ordered Mg0.75Hg0.25 (space group I4/mmm) by r2SCAN -> volume 21 Å³ per atom; vs experiment: Mg0.75Hg0.25 (R32): volume = 21.68 Å³/atom (diffraction)
strontium nickel oxide (Sr7Ni2O12) (space group R32) by HSE06 -> largest atomic moment 0.32 μB, magnetisation 0.08 T, lead of parallel spins over the best other order 5 meV per magnetic atom